Calculated properties

ZrNbAl4 [P6/mmm] was studied in r2SCAN, where its density of states N(E) averaged over approximately EF ± 0.4 eV equals 0.706 states/eV per atom and its highest phonon frequency at q = 0 for the cell used in the calculation equals 405.0 cm⁻¹. Within r2SCAN+rVV10, Ba3Ce2ZrAs6 [C2/m] is found to have a mean atomic volume of 29.3 A^3/atom. In the lab, Nd2Cu(SO4)2(TeO3)2 (P-1) shows a volume of 14.09 Å³/atom (298 K, diffraction). Nd2Cu(SO4)2(TeO3)2 [P-1] was studied in r2SCAN, where its mean atomic volume equals 14.1 A^3/atom. Sc2PtSi3 [Fmmm] was studied in r2SCAN, where its formation enthalpy equals -0.92 eV atom⁻¹. Within r2SCAN shifted to the HSE06 gap + SOC, Cs3Tl(SeO3)2 [P-3m1] is found to have a refractive index n (λ → ∞) of 1.80, a clamped-ion dielectric permittivity ε(∞) of 3.25, a refractive index at 589 nm of 1.85, a birefringence Δn at long wavelengths of 0.092, a refractive-index anisotropy at 589 nm of 0.104 and a V-number of 23. Within r2SCAN, Ti4Ru5Sn [P4/mmm] is found to have a calculated electronic band gap of 0.00 eV. Electron transport in apatite Ca5(PO4)3F was studied in HSE06 + SOC, where its absolute Seebeck coefficient S(T = 900 K) at doping level N = 1e+18 cm⁻³ equals -550 uV/K, its absolute Seebeck coefficient S(T = 900 K) at doping level N = 1e+19 cm⁻³ equals -353 uV/K and its absolute Seebeck coefficient S(T = 900 K) at doping level N = 1e+20 cm⁻³ equals -169 uV/K. Nitrogen on the selenium site in La3CuGeSe7 [P63] (multiplicity 6, Wyckoff letter c, fractional position 0.1, 0.58, 0.26) was studied in DD-RSH-CAM, where its donor level (+1/0) above Ev equals 0.57 eV, its donor level (+1/0) below Ec equals 1.88 eV, its acceptor level (0/-1) above Ev equals 0.79 eV and its acceptor level (0/-1) below Ec equals 1.65 eV. A (51-1)-oriented surface of Ca3Mn2(CN2)5 [C2/m] (against: CdTe) was studied in HSE06, as a correction to r2SCAN+rVV10, where its surface HSE06-calculated ionization energy (IE) equals 4.87 eV and its surface electron affinity (EA) from the HSE06 hybrid functional equals 0.73 eV. Within r2SCAN, ZrRu2RhB [P4/mmm] is found to have an interband contribution to ε2 at 0.5 eV of 23, an interband contribution to ε2 at 0.75 eV of 25, an interband contribution to ε2 at 1 eV of 18, an interband contribution to ε2 at 1.25 eV of 14, an interband contribution to ε2 at 1.5 eV of 16 and an interband contribution to ε2 at 2 eV of 17. Within PBEsol, NiO [R-3m] (-0.75% [11-20] uniaxial strain) is found to have a mean transverse strain ε_trans of 0.281 %. Within r2SCAN+rVV10, the (310) surface of K2Te3 [Pnma] is found to have a γ_surf of 0.32 J/m^2. In3Ga2AlP6 [Pm] was studied in PBEsol+D3 (remark: doubtful: it includes the strain energy of another functional's geometry), where its formation enthalpy equals -0.31 eV atom⁻¹. Zr2ZnN [Cmcm] was studied in G0W0@r2SCAN, where its inelastic lifetime τ of 2 eV electrons in the G0W0 approximation equals 6.2 fs, its G0W0 electron inelastic mean free path at 2 eV equals 2.4 nm, its G0W0 electron inelastic mean free path at 5 eV equals 0.5 nm, its τh at 2 eV (G₀W₀) equals 4.2 fs and its G0W0 hole inelastic mean free path at 2 eV equals 1.4 nm. Within r2SCAN, TaGa2Al [I-4m2] is found to have a principal EFG component Vzz at the Ta site of -19.5 ×10²¹ V/m², a (Vxx − Vyy)/Vzz at the Ta site of 0.00, a magnitude of CQ(Ta) of 1496 MHz, a highest ν_NQR(Ta) of 321 MHz, a principal EFG component Vzz at the Al site of -1.12 ×10²¹ V/m² and a (Vxx − Vyy)/Vzz at the Al site of 0.00. ZnCoF4 [P21/c] was studied in r2SCAN+U, where its square root of the per-axis mean-square displacement (MSD) of Zn at 0 K equals 0.042 Å, its square root of the per-axis mean-square displacement (MSD) of Co at 0 K equals 0.041 Å and its square root of the per-axis mean-square displacement (MSD) of F at 0 K equals 0.063 Å. Within HSE06, the complex formed by fluorine on the oxygen site and fluorine at an interstitial site in α-quartz SiO2 (remark: the host may rearrange around F_O(0); F_i can rearrange into a lower defect) is found to have a binding energy Eb for neutral pair from neutral constituents (positive means attraction) of 6.58 eV. Within r2SCAN+rVV10, In2SbP [I-42d] is found to have a mean atomic volume of 29.7 A^3/atom. Within r2SCAN, CsMgH3 [R-3m] (temperature: 300 K) is found to have a frequency below which phonons contribute 50% of κL in 100 nm grains of 45 cm⁻¹ and a frequency below which phonons contribute 90% of κL in 100 nm grains of 161 cm⁻¹. Within r2SCAN+U, Sr3Mn2O8 [R-3m] is found to have an energy above hull (E_hull) of 30 meV atom⁻¹ and a density of 4.66 g/cm^3. RhHg2 [P4/mmm] was studied in r2SCAN, where its highest phonon frequency ω_max equals 201 cm⁻¹, its DOS-weighted average phonon frequency ωav equals 106 cm⁻¹, its Debye temp. (from avg. phonon frequency) equals 204 K, its largest phonon DOS gap equals 0 cm⁻¹, its E_ZPE equals 19.8 meV atom⁻¹ and its cV(298 K) equals 0.144 kJ/(kg K). Within r2SCAN with HSE06 band edges, Eu on Bi's site in Bi12SiO20 [I23] (in the growth that favours it most) is found to have an energy of defect formation with the Fermi level at the gap centre of 0.72 eV. The (100) surface of RhAl8 [I4/mmm] (16.8 Å film) was studied in SCAN+rVV10 (remark: doubtful: it includes the strain energy of another functional's geometry), where its γ_surf equals 1.29 J/m^2. Ca3PtAl3Ge2 [P-62m] was studied in r2SCAN, where its single-crystal elastic constant C11 equals 131 GPa, its single-crystal elastic constant C12 equals 36.4 GPa, its single-crystal elastic constant C13 equals 49.8 GPa, its single-crystal elastic constant C33 equals 156 GPa and its single-crystal elastic constant C44 equals 73.3 GPa. Nb3IrPt2 [P4/mmm] was studied in r2SCAN, where its Bader volume averaged over Nb sites equals 13.1 Å³, its Bader volume averaged over Ir sites equals 18.6 Å³ and its Bader volume averaged over Pt sites equals 19.3 Å³. Sr2ScBiO6 [R-3] (on the lattice of Ba2ScBiO6) was studied in PBEsol, where its average nearest-neighbor distance equals 2.208 Å and its mean distance between the strontium site and the 12 closest atoms equals 2.964 Å. Y4GeSeS2 [P2/m] was studied in r2SCAN, where its volume-specific absorption cross-section σ_abs/V of a small sphere in H₂O (400–700 nm) equals 19 μm²/μm³ and its volume-specific absorption cross-section σ_abs/V of a small sphere in H₂O (700–1350 nm) equals 19 μm²/μm³. As measured, unstrained KNiF3 (cubic, Pm-3m) has an ordered moment of 2.2 μB (for Ni, 4.2 K). perovskite KNiF3 (under biaxial strain of +1.5% in the (001) plane) was studied in r2SCAN, where its largest local spin magnetic moment μ_spin equals 1.709 μB, its strain energy per atom equals 2.786 meV atom⁻¹ and its half-trace of the in-plane stress tensor (compression negative) equals 2.709 GPa. Sc(NH3)(NH2)F2 [P21/c] was studied in r2SCAN+rVV10, where its mean Bader charge on scandium atoms equals 2.16 e, its mean Bader charge on nitrogen atoms equals -1.34 e, its mean Bader charge on hydrogen atoms equals 0.42 e and its mean Bader charge on fluorine atoms equals -0.80 e. BiIrF6 [R-3] was studied in r2SCAN, where its directional harmonic mean hole mass ⟨1/mh*⟩⁻¹ equals 2.644 m0. Ca2CuGa2 [C2/m] was studied in r2SCAN, where its mean atomic volume equals 22.0 A^3/atom. Within r2SCAN + SOC, BiGaO3 [P21/c] is found to have a SOC-induced valence-band spin splitting of 0.00 meV, a linear-in-k valence-band spin-splitting parameter of 0.00 eV Å, an energy separation of the spin-split conduction bands of 0.00 meV and a conduction-band spin-splitting coefficient α of 0.00 eV Å.